First-principles data

neodymium carbodiimide (Nd2(CN2)3) (space group C2/m, No. 12) was studied in r²SCAN, where its cell volume per atom equals 14.2 Å³/atom.
BaMg2AgGa (space group I4mm) was studied in r²SCAN, where its cell volume per atom equals 26.3 Å³/atom.
Within r2SCAN+U, Ba2CuRuO6 (space group I4/mmm, No. 139) is found to have a cell volume per atom of 13.2 Å³/atom.
Within PBEsol, Cr2Mn4Al3 (space group P-3m1, No. 164) is found to have a cell volume per atom of 11.5 Å³/atom.
Within r2SCAN+rVV10, K2Sc2HfTe6 (space group C2/m) is found to have a cell volume per atom of 33.9 Å³/atom.
Within HSE06, Y2CuAgSe4 (space group C2/m, No. 12) (C2/m atomic arrangement with 0% mixed pairs) is found to have a cell volume per atom of 24.9 Å³/atom.
Within r²SCAN, Cs2AmF6 (space group P-3m1) is found to have a cell volume per atom of 20.6 Å³/atom.
Within EAM (force field), Pd2Pt2NiCu3 (space group P4/mmm, No. 123) (superlattice period 2 + 2) is found to have a cell volume per atom of 13.0 Å³/atom.
Within PBEsol, IrCo2Cu2Al (space group Imm2) (at 6 GPa) is found to have a cell volume per atom of 11.8 Å³/atom.
Within HSE12, Nb3Mo4Cu (space group I4/mmm, No. 139) is found to have a cell volume per atom of 15.9 Å³/atom.
Within HSEsol, SrHfO3 (space group Pnma) is found to have a cell volume per atom of 13.3 Å³/atom.
Within r2SCAN+rVV10, Cs2Ni2PdS4 (space group Fmmm, No. 69) is found to have a cell volume per atom of 24.2 Å³/atom.
Within r2SCAN+rVV10, copper mercury iodide (Cu2HgI4) (space group P-42m, No. 111) is found to have a cell volume per atom of 32.4 Å³/atom. In the lab, Cu2HgI4 (P-42m) shows a volume of 32.40 Å³/atom (diffraction).
Within HISS, Pt2Pd (space group I4/mmm) is found to have a cell volume per atom of 14.9 Å³/atom.
Within r²SCAN, YGe2 (space group Cm, No. 8) is found to have a cell volume per atom of 21.8 Å³/atom.
Within r²SCAN, LaRhGe (space group P4/nmm) (no spin) is found to have a cell volume per atom of 22.0 Å³/atom.
Rb2NaPaTe4 (space group P2/m, No. 10) was studied in r2SCAN+rVV10, where its cell volume per atom equals 37.8 Å³/atom.
cristobalite-type boron phosphate was studied in revPBE+D3, where its cell volume per atom equals 10.5 Å³/atom. As measured, it has a volume of 10.38 Å³/atom (diffraction).
Within r²SCAN, Mg2CdZn2S5 (space group Cmc21, No. 36) is found to have a cell volume per atom of 21.9 Å³/atom.
Within r²SCAN, Pt8AgAu (space group P2/m, No. 10) is found to have a cell volume per atom of 15.6 Å³/atom.
C16H20N2O8 (space group P-1, No. 2) was studied in r2SCAN+rVV10, where its cell volume per atom equals 8.4 Å³/atom. In experiments on it, the volume is 8.92 Å³/atom (293 K, diffraction).
Within r2SCANh+SOC, HgZn3S3Te (space group R3m, No. 160) is found to have a cell volume per atom of 22.9 Å³/atom.
Within r²SCAN, LaCoNiAs2 (space group P4/nmm, No. 129) is found to have a cell volume per atom of 16.7 Å³/atom.
Within BEEF-vdW, Mn3Fe3Co2Pd2 (space group P4mm, No. 99) is found to have a cell volume per atom of 13.1 Å³/atom.
Ta2Nb7 (space group C2/m) (at 6 GPa) was studied in r²SCAN, where its cell volume per atom equals 17.5 Å³/atom.
Within r²SCAN, Sr4NiPd3Se8 (space group C2/m, No. 12) is found to have a cell volume per atom of 25.8 Å³/atom.
Within PET-OMat-S (machine-learned potential), MgRh2Zn (space group Fm-3m, No. 225) is found to have a cell volume per atom of 14.4 Å³/atom.
Within PET-MAD-S 1.6 (machine-learned potential), Li4Mg2Cd2Bi3Sb (space group Fmm2, No. 42) is found to have a cell volume per atom of 25.9 Å³/atom.
Within SevenNet-0 (machine-learned potential), GdVO4 (space group I41/a) is found to have a cell volume per atom of 12.6 Å³/atom. Experiment gives GdVO4 (I41/amd) a volume of 13.63 Å³/atom (diffraction).
CaGa2As2O7 (space group R32, No. 155) was studied in r2SCAN+rVV10, where its cell volume per atom equals 15.0 Å³/atom.
Within r²SCAN, RbSc4Zr3N8 (space group P2/m) is found to have a cell volume per atom of 12.7 Å³/atom.
Within r²SCAN, ZnBeSe2 (space group R3m) is found to have a cell volume per atom of 20.0 Å³/atom.